Q: What does r2SCAN+rVV10 give for TlCuAsSe3 (space group P21/m)?
A: The ε2^inter(3 eV) is 18 and the ε2^inter(5 eV) is 7.1.

Q: What does HSE06 give for the (110) surface plane of In2NiPd (space group Fm-3m) (film 6.8 angstroms in thickness)?
A: The theoretical Eg is 0.00 eV.

Q: What does HSE06 give for alpha-V2Cu2O7?
A: The theoretical Eg is 3.45 eV.
In experiments on it, the band gap is 2.13 eV (powder, diffuse reflectance).

Task: estimate the HSE06 result for RhEuTeO6 (space group P-31c).
Answer: theoretical direct band gap 1.54 eV

Q: What does r2SCAN give for Na5CmO5 (space group C2/m)?
A: The dNN(Cm–O) is 2.09 angstrom and the nearest-neighbour bond length d(Na–O) is 2.24 angstrom.

Task: estimate the r2SCAN+rVV10 result for Nb2Se5 (space group P2_1/m).
Answer: volume per atom 23.1 Å³/atom

Task: estimate the r2SCAN+rVV10 with HSE06 band edges result for the Ga2O3(10-11) (R-3c)/GeO2(101) (P4_2/mnm) interface.
Answer: hole barrier from Ga2O3 into GeO2 -0.952 eV and electron barrier from GeO2 into Ga2O3 -0.0671 eV

Task: estimate the r2SCAN with HSE06 band edges result for interstitial F in tetragonal LaOF (space group P4/nmm) (in the growth that favours it most) (remark: further charges may be stable).
Answer: E_f(q = 0, EF = E_VBM) 2.02 eV and E_f(q = -1, EF = E_VBM) 3.13 eV

Q: What does r2SCAN+rVV10 shifted to the HSE06 gap give for Rb4AgAuBi2 (space group C2/m)?
A: The theoretical absorption onset energy minus bandgap is 0.57 eV, the lowest photon energy with direct absorption coefficient α_dir ≥ 10 μm⁻¹ is 2.15 eV, the direct optical absorption coefficient α at λ = 589 nm is 4.6 per μm and the limiting efficiency of a 0.5-micrometre-thick solar cell based on the direct absorption spectrum is 18.2 %.

Q: What does PET-MAD-S 1.6 (machine-learned potential) give for ordered CuBS0.5Te1.5 (space group C2)?
A: The θD from the mean sound velocity is 334.1 K.

Task: estimate the r2SCAN result for WTi (space group I4/mmm).
Answer: Bader volume averaged over Ti sites 11.2 Å³ and Bader volume averaged over W sites 21.1 Å³

Task: estimate the r2SCAN result for Al2AuPt2Ru (space group P-4m2) (in the RuPt2CuAl2 lattice).
Answer: near-Fermi-level density of states (DOS, window half-width ≈ 0.2 eV) 0.549 states/eV per atom, unscreened plasma energy averaged over polarisation directions 3.362 eV, in-plane Drude plasma frequency 3.844 eV, intraband plasma frequency ωp (E ∥ c) 2.090 eV, orientation-averaged ρλ product 19.59 10⁻¹⁶ Ω m² and in-plane ρλ product 15.14 10⁻¹⁶ Ω m²

Task: estimate the r2SCAN result for Sn4Cu3MgCa2 (space group P-4m2).
Answer: ΔHf -0.33 eV/atom

Task: estimate the r2SCAN result for NaLuPdO3 (space group C2/m).
Answer: ⟨q_Bader⟩(Na) 0.88 e, ⟨q_Bader⟩(Lu) 2.19 e, ⟨q_Bader⟩(Pd) 0.76 e and ⟨q_Bader⟩(O) -1.27 e

Q: What does r2SCAN give for ZrC on c-BN(001)?
A: The interfacial energy σ is 4.40 J m-2.

Task: estimate the r2SCAN result for InZnLaS3 (space group Pnma).
Answer: phonon free energy at 50 K 27 meV per atom, phonon free energy at 100 K 21 meV per atom, phonon free energy at 200 K -2 meV per atom, phonon free energy at 298 K -36 meV per atom, phonon free energy at 600 K -185 meV per atom and phonon free energy at 1000 K -442 meV per atom

Q: What does r2SCAN give for ZnNi2Sc2 (space group Immm)?
A: The rigidity modulus is 45 GPa and the modulus of elasticity in tension is 119 GPa.

Q: What does r2SCAN give for Hf4ON (space group P2_1/c) (remark: metallic, and in good metals electrons carry most of the heat)?
A: The bulk/shear modulus ratio is 1.60, the longitudinal wave speed cL is 5.05 km s⁻¹, the shear-wave speed cs is 2.95 km s⁻¹, the Debye velocity is 3.27 km s⁻¹, the TD is 392 K and the minimum lattice thermal conductivity κ_min is 0.99 W/m·K.

Q: What does r2SCAN give for InCuBaP2 (space group C2/m) (remark: elastically unstable)?
A: The elastic tensor component C11 is 79.1 GPa, the elastic tensor component C12 is 22.4 GPa, the elastic tensor component C13 is 35.2 GPa, the elastic tensor component C22 is 116 GPa, the elastic tensor component C23 is 35.9 GPa and the elastic tensor component C33 is 98.1 GPa.

Q: What does r2SCAN + SOC give for BiSe2 (space group C2/m) (remark: The undoped crystal's own electrons and holes change the coefficient by 10 μV/K or more up to 10¹⁸ per cm³ at 600 K and up to 10¹⁹ at 900 K, and the second set's often at heavier doping and lower temperature too. Those values hang on the gap, and on giving electrons and holes the same relaxation time. r2SCAN usually makes a gap too narrow. HSE06 gives these bands a gap of 0.70 eV)?
A: The intrinsic Seebeck coefficient along the least conductive principal axis at 300 K is -535 μV/K, the intrinsic Seebeck coefficient along the least conductive principal axis at 600 K is -348 μV/K and the intrinsic Seebeck coefficient along the least conductive principal axis at 900 K is -259 μV/K.

Task: estimate the r2SCAN result for SnIr2Mg (space group P4/mmm).
Answer: density of states at the Fermi energy including spin-orbit interaction 0.48 per eV per atom

Task: estimate the r2SCAN with HSE06's shift result for a-ZTO (Sn:Zn = 77:23) (remark: a learned potential made the glass).
Answer: RI at 633 nm 2.080

Task: estimate the r2SCAN+U result for brandtite Ca2Mn(AsO4)2·2H2O.
Answer: Bader volume averaged over Ca sites 11.9 Å³, Bader volume averaged over Mn sites 10.1 Å³, Bader volume averaged over H sites 1.4 Å³, Bader volume averaged over As sites 7.8 Å³ and Bader volume averaged over O sites 15.1 Å³

Task: estimate the r2SCAN result for the (0001) surface of ZnFeIrO6 (space group P-31c) (ending in half a plane of Zn over 3 O).
Answer: bulk CBM minus lowest unoccupied surface-state energy 0.12 eV and mean tensile surface stress (τ11 + τ22)/2 -2.2 N/m

Q: What does r2SCAN+rVV10 with HSE06 band edges give for the Se vacancy (V_Se) in In2SrSe4 (space group Fddd) (Wyckoff site 32h, x = 0.0, y = 0.09, z = 0.5) (remark: further charges may be stable)?
A: The zero-phonon line (ZPL) for hole capture at q = +1 is 1.40 eV, the relaxation energy E_rel (hole capture, initial charge +1) is 1.23 eV, the mean phonon energy Eph for capture of a hole by the +1 charge state is 9 meV, the lower bound to the Huang-Rhys S factor for hole capture at a centre in charge state +1 is 131.6 and the classical barrier height Eb for nonradiative h⁺ capture at q = +1 is 0.01 eV.

Task: estimate the HSE06 + SOC result for conduction electrons in PtNa2O2 (space group Immm).
Answer: (S²σ/τ)_max at T = 300 K 18 ×10¹⁰ W/(m K² s), (S²σ/τ)_max at T = 600 K 38 ×10¹⁰ W/(m K² s) and (S²σ/τ)_max at T = 900 K 60 ×10¹⁰ W/(m K² s)

Q: What does r2SCAN give for SnZnRuCo (space group F-43m)?
A: The elastic tensor component C11 is 234 GPa, the elastic tensor component C12 is 127 GPa and the elastic tensor component C44 is 98.3 GPa.

Q: What does r2SCAN+rVV10 with HSE06 band edges give for a H interstitial defect (H_i) in InBa2SbSe5 (space group Cmc2_1) (optimal growth conditions for forming the defect) (remark: By its imaginary polar vibration the perfect crystal would distort at 0 K, and these numbers are for the undistorted form)?
A: The E_f(q = +1, EF = E_VBM) is 0.49 eV and the E_f(q = -1, EF = E_VBM) is 2.54 eV.

Task: estimate the r2SCAN result for Ga3RhRu2 (space group Cmmm).
Answer: incompressibility 222 GPa

Task: estimate the LDA result for V3S2Te4 (space group P3m1) (spins alternating (11-20) planes) (remark: doubtful: it includes the strain energy of another functional's geometry).
Answer: energy relative to the ferromagnetically initialized configuration 3.91 meV per V atom

Task: estimate the r2SCAN+rVV10 result for C11H15N3O6S (space group P2_1).
Answer: conduction-band effective mass along a 3.6 m0 and effective mass of electrons along the crystallographic b axis 19 m0

Task: estimate the r2SCAN result for SrAgS2O8 (space group P-1).
Answer: bulk/shear modulus ratio 2.29, longitudinal wave speed cL 4.59 km s⁻¹, shear-wave speed cs 2.41 km s⁻¹, Debye velocity 2.69 km s⁻¹, TD 344 K and minimum lattice thermal conductivity κ_min 0.96 W/m·K